Rb2Tl3InBr6 (C2/m) | r2SCAN+rVV10 | In quadrupolar coupling constant CQ (absolute value): 15.1 MHz | highest In NQR frequency: 2.50 MHz
HfCoB3 (Cmcm) | r2SCAN meta-GGA | bulk resistivity times mean free path along the axis where the product is largest: 40.4 ×10⁻¹⁶ Ω m²
AgSbO₃ (Fd3̄m, no. 227) | HSE06 hybrid DFT | theoretical minimum direct band gap: 2.15 eV; vs expt.: band gap = 2.3 eV (powder, spectroscopic ellipsometry)
InCl₃ (C2/m, no. 12) | r2SCAN+rVV10 | volume: 26 Å^3/atom
TaIrSn (F-43m) | r2SCAN meta-GGA | volume: 20 Å^3/atom
zinc-blende AlN, at 9 GPa | vdW-DF-cx | electron effective mass m*: 0.36 m_0
CsCeSnSe₄ (P2₁/m, no. 11) | r2SCAN+rVV10 | average QTAIM charge of Cs: 0.82 e | average QTAIM charge of Ce: 1.84 e | average QTAIM charge of Sn: 1.22 e | average QTAIM charge of Se: -0.97 e
CuPdO₃ (P1̄, no. 2) | r2SCAN+U | bulk elastic modulus: 173 GPa
TaCoRhCu (Pmmm, no. 47) | r2SCAN meta-GGA | Co quadrupolar coupling constant CQ (absolute value): 32.3 MHz | highest Co NQR frequency: 6.35 MHz | electric field gradient Vzz at Rh: -7.29 ×10²¹ V/m² | rhodium electric field gradient (EFG) asymmetry parameter: 0.71 | electric field gradient Vzz at Cu: 2.38 ×10²¹ V/m² | copper electric field gradient (EFG) asymmetry parameter: 0.85
CsPbBr₃(110) (Pm3̄m)/BaSnO₃(110) (Pm3̄m) heterojunction, coincidence cell 2 | r2SCAN+rVV10 with HSE06 band edges | valence band discontinuity ΔEv (positive if higher in CsPbBr₃): 3.35 eV | conduction band discontinuity ΔEc (positive if higher in CsPbBr₃): 1.79 eV
Sr₆Rh₂Au (P3̄1m, no. 162) | r2SCAN meta-GGA | bulk resistivity times mean free path along the axis where the product is largest: 38.6 ×10⁻¹⁶ Ω m²
scheelite-type KTcO4 (I41/a), O vacancy | r2SCAN with HSE06 band edges (remark: further charges may be stable) | number of unpaired spins in charge state +2: 0.00 | number of unpaired spins in charge state +1: 1 | number of unpaired spins in charge state 0: 0.00
Y₃CuSiS₇ (P6₃, no. 173), conduction electrons | HSE06+SOC | Seebeck coefficient S at T = 900 K and doping concentration 1e+18 cm⁻³: -639 μV/K | Seebeck coefficient S at T = 900 K and doping concentration 1e+19 cm⁻³: -441 μV/K | Seebeck coefficient S at T = 900 K and doping concentration 1e+20 cm⁻³: -244 μV/K | Seebeck coefficient S at T = 900 K and doping concentration 1e+21 cm⁻³: -59 μV/K
film of Cu₂CdSiTe₄(001) (I4̄2m) on AgLaOS(001) (P4/nmm) | r2SCAN+rVV10 | smallest cross-interface atomic separation: 2.21 angstrom
Rb₂YPaSe₄ (P2/m, no. 10) | r2SCAN+rVV10 | mean Rb Bader volume: 28.0 Å^3 | mean Y Bader volume: 15.7 Å^3 | mean Pa Bader volume: 23.2 Å^3 | mean Se Bader volume: 37.5 Å^3
Ti₁₁CrGa₆ (P6̄2m, no. 189), double counting: fixed, bands: pbesol, kelvin: 600 | PBEsol+DMFT at 600 K with a fixed double counting | minimum of the magnetic-ion character at the VBM and at the CBM (DMFT, 0 if gapless or if the gap is set by a wide band): 0.00 %